| crystal | space group | system | theory | remark | result | experiment |
|---|---|---|---|---|---|---|
| Hf4NbC4 | I4/m, No. 87 | - | r2SCAN | - | magnetization M 0.00 μB per atom | - |
| SrPdIn2Sn | I4mm | - | r2SCAN | - | elastic modulus c11 93.0 GPa; elastic modulus c12 26.5 GPa; elastic modulus c13 54.0 GPa; elastic modulus c33 99.0 GPa; elastic modulus c44 22.4 GPa; elastic modulus c66 26.8 GPa | - |
| Li2O | I41/amd, No. 141 | - | r2SCAN | - | V/N 10.7 A^3/atom | Li2O (Fm-3m): volume = 8.23 Å³/atom (diffraction) |
| Zn17RhW18N36 | C2/m | - | r2SCAN | - | density 11.74 g/cm³; E_compound − E_competing phases 97 meV/atom; cohesive energy of the solid 5.19 eV atom⁻¹ | - |
| Ni7InP2 | I4/mmm | - | r2SCAN | - | interband imaginary permittivity ε″ at 3 eV 9.2; interband imaginary permittivity ε″ at 5 eV 5.5 | - |
| Ca3BiP | Pm-3m | - | r²SCAN+rVV10 | - | electron density-of-states effective mass 0.079 m0; conduction-band effective DOS at 300 K 5.6e+17 cm^-3; energy separation to the next conduction band 0.19 eV; mh* 0.27 m0; density-of-states mass md* for holes 0.48 m0; effective density of states in the valence band at 300 K 8.5e+18 cm^-3 | - |
| LuBiO3 | Pnma | interstitial Bi | DD-RSH-CAM | - | (+/-) transition level above the valence band 2.77 eV; (+/-) transition level below the conduction band 1.72 eV; (-/3-) transition level above the valence band 3.00 eV; (-/3-) transition level below the conduction band 1.50 eV | - |
| PbSe2 | I4/mcm, No. 140 | - | r²SCAN+rVV10 | - | optical dielectric constant (real part, 633 nm) 14; imaginary dielectric function ε2(633 nm) 8.0 | - |
| MgWRh2 | P4/mmm | +4.5% biaxial strain in the (100) plane | WC | - | lowest ω_opt(Γ) (< 0 if imaginary) 115.6 1/cm | - |
| Ca4RhCu3 | Pmm2 | - | r2SCAN | - | ⟨q_Bader⟩(Ca) 1.31 e; ⟨q_Bader⟩(Rh) -1.74 e; ⟨q_Bader⟩(Cu) -1.16 e | - |
| Bi4Si3O12 | I-43d | - | r²SCAN shifted to the HSE06 gap | - | n∞ 1.96; clamped-ion dielectric permittivity ε(∞) 3.84; refractive index n (λ = 589 nm) 2.00; Abbe number 33; energy at which direct absorption first reaches 1 per micrometre 5.40 eV; calculated absorption onset energy minus bandgap 0.07 eV | refractive index = 2.05 (at 589 nm) |
| ordered CdSe0.2S0.8 | R3m, No. 160 | - | HSE06+SOC | - | σa/τ (undoped, 900 K) 0.00019 ×10¹⁸ per Ω m s; c-axis electrical conductivity per relaxation time σ/τ of the undoped material at 900 K 0.00015 ×10¹⁸ per Ω m s | - |
| K2Cd3O4 | C2/c, No. 15 | - | r2SCAN | - | hole effective mass along the b axis 2.1 m0; hole eff. mass (c direction) 3.5 m0; effective mass of holes normal to the (100) plane 9.1 m0 | - |
| Rb4Nb9O16 | Fmm2 | - | r2SCAN | - | density 5.77 g/cm³; cohesive energy of the solid 6.13 eV atom⁻¹; density of states at the Fermi level 0.141 per eV per atom | - |
| monoclinic Rb2MoO4(40-1) surface | - | - | r²SCAN+rVV10 | - | γ_surf 0.34 J/m2 | - |
| Co2IrAl4 | R-3m, No. 166 | - | r2SCAN | - | optical dielectric constant (real part, 633 nm) -1.9; imaginary dielectric function ε2(633 nm) 12 | - |
| CaZrN2 | R-3m, No. 166 | - | r2SCAN | - | K/G 1.31; longitudinal speed of sound 8.42 km/s; vt 5.18 km/s; average acoustic velocity 5.71 km/s; T_Debye 718 K; minimal lattice thermal conductivity (k_min) 1.9 W/m·K | - |
| Y2TeSe2 | Immm, No. 71 | - | r²SCAN+rVV10 shifted to the HSE06 gap | - | refractive index n along [100] at λ = 589 nm 3.02; real part of the refractive index for E ∥ b at 589 nm 2.73; index of refraction along c at a wavelength of 589 nm 2.91 | - |
| CaRh2O6 | P-31m, No. 162 | - | r2SCAN | - | ab-plane effective electron mass 2.6 m0; effective electron mass in the c direction 5.4 m0 | - |
| PdPtF6 | P21/c, No. 14 | - | r2SCAN | - | specific heat at constant volume at 298 K 0.396 J g⁻¹ K⁻¹ | - |
| Ta6PtSn | Pm-3, No. 200 | - | r2SCAN | - | volume-specific absorption cross-section σ_abs/V of a small sphere in H₂O (400–700 nm) 12 μm²/μm³; volume-specific absorption cross-section σ_abs/V of a small sphere in H₂O (700–1350 nm) 3.1 μm²/μm³ | - |
| LiCuF3 | Cc, No. 9 | - | r²SCAN+U | - | ⟨q_Bader⟩(Li) 0.92 e; ⟨q_Bader⟩(Cu) 1.44 e; ⟨q_Bader⟩(F) -0.79 e | - |
| MnNiZn | Imm2, No. 44 | - | r²SCAN+SOC | - | Ni orbital moment for magnetization along the a axis 0.030 μ_B; m_orb(Ni) for M ∥ b 0.036 μ_B | - |
| Ba4Nd2Cu2O9 | P-4n2, No. 118 | - | r²SCAN+U | - | absolute value of the nuclear quadrupole coupling constant of copper 40.6 MHz; frequency of the uppermost Cu NQR line 20.3 MHz | - |
| Ag14ZnSn | Amm2, No. 38 | - | r2SCAN | - | Vzz at the Zn nucleus -0.89 ×10²¹ V/m²; quadrupole asymmetry parameter for zinc 0.43; absolute value of the nuclear quadrupole coupling constant of zinc 2.63 MHz; frequency of the uppermost Zn NQR line 0.763 MHz | - |
| Sc4ZrCo5 | P4/mmm, No. 123 | - | r2SCAN | - | Vzz at the Zr nucleus 0.81 ×10²¹ V/m²; quadrupole asymmetry parameter for zirconium 0.00; absolute value of the nuclear quadrupole coupling constant of zirconium 3.45 MHz; frequency of the uppermost Zr NQR line 1.04 MHz | - |
| BaCu2GeSe4 | P3121, No. 152 | point defect Cr_Cu, at the defect's most favorable μ limit | r²SCAN+rVV10 with HSE06 band edges | - | defect formation energy E^f for a mid-gap Fermi level 1.46 eV | - |
| Ca4Al6O12Te | I-43m | holes | HSE06+SOC | The holes are so heavy that they may hop rather than move in bands, which the calculation assumes | Seebeck coefficient S at T = 300 K and doping concentration 1e+18 cm⁻³ 777 uV/K; Seebeck coefficient S at T = 300 K and doping concentration 1e+19 cm⁻³ 579 uV/K; Seebeck coefficient S at T = 300 K and doping concentration 1e+20 cm⁻³ 380 uV/K; Seebeck coefficient S at T = 300 K and doping concentration 1e+21 cm⁻³ 174 uV/K | - |
| CsAg5Te3 | P42/mnm, No. 136 | 3d core orbital of tellurium, reference: NiTe2, in space group 164 | r2SCAN | - | binding energy with respect to the top of the valence band 572.59 eV; BE shift -0.03 eV; initial-state CLS -0.72 eV; screening correction to the initial-state core-level shift 0.69 eV | - |
| GaSnI2Cl | Cmcm, No. 63 | - | r²SCAN+rVV10 shifted to the HSE06 gap | - | calculated absorption onset energy minus bandgap 0.26 eV; energy at which direct absorption first reaches 10 per micrometre 3.01 eV; α at 589 nm (direct transitions only) 0.00 per μm; photovoltaic efficiency limit of a 0.5 μm film from direct optical transitions 9.1 % | - |
| Sr3Fe2O4Cl2 | I4/mmm | at 300 K | r²SCAN+U | - | phonon thermal conductivity in the a direction inside one 100 nm grain 3.9 W/m·K; intragranular κ_lat along the b axis (grain size 100 nm) 3.9 W/m·K; lattice contribution to the thermal conductivity along c within one grain of size 100 nm 0.94 W/m·K | - |
| CeTi2O6 | C2/c, No. 15 | - | r2SCAN | - | elastic modulus c44 79.9 GPa; elastic modulus c55 76.4 GPa; elastic modulus c66 42.5 GPa; elastic modulus c15 -23.1 GPa; elastic modulus c25 -17.7 GPa; elastic modulus c35 -53.2 GPa | - |